Computed values

| Formula | Space group | Functional | Predicted Stokes shift ΔS of the Ce³⁺ activator [eV] | Predicted full width at half maximum of each of the two Ce³⁺ emission sub-bands at 300 K [meV] |
|---|---|---|---|---|
| tetragonal BaGd2PtO5 | #127 | an estimate of Ce³⁺'s light (PBEsol ΔSCF and a learned potential's force constants) | 0.36 | 259 |